First-principles data

## Rb2InP (Amm2)
r²SCAN+rVV10 shifted to the HSE06 gap results
calculated absorption edge offset above E_g: 0.04 eV
direct contribution to the absorption coefficient at 589 nm: 14 per μm
theoretical maximum power conversion efficiency of a 0.5 μm thick solar cell from direct absorption: 22.2 %

## La2AlTe (P4/mmm), at the lattice parameters of La2GaTe
HSE06 results
calculated energy gap: 0.00 eV

## K2NaAlAs2 (Ibam)
a model fitted to full electron-phonon transport (PBEsol, on bands fitted to HSE06's) results
optimal orientation-averaged n-type S²σ from a model fitted to full e-ph matrix elements: 3.8 μW/(cm K²)

## Ba5Au4In (P4/mmm)
r2SCAN results
worst-axis resistivity scaling figure of merit ρ_0 × λ: 27.5 ×10⁻¹⁶ Ω m²

## Pd2ZrGa (Fm-3m), (100) facet, terminated by half a plane of Pd over ZrGa
r2SCAN results
surface energy σ: 1.76 J/m^2

## Na2ZnGe2S6 (Cc)
r2SCAN results
atomic volume: 23.4 Å³ per atom
measured: volume = 22.68 Å³/atom (293 K, diffraction)

## BaCa2CuF8 (P-1)
r2SCAN results
elastic constant C44: 28.7 GPa
elastic constant C55: 25.0 GPa
elastic constant C66: 38.2 GPa
elastic constant C14: 3.6 GPa
elastic constant C15: 7.2 GPa
elastic constant C16: 4.1 GPa

## MAX-phase Ti2GaN(0001)/fcc Cu(111) interface, lattice match 3
r²SCAN+rVV10 results
ideal work of separation (W_sep): 4.31 J/m^2
shortest nearest-neighbor distance across the interface: 2.42 Å
ΔΦ (Ti2GaN relative to Cu): -0.0451 eV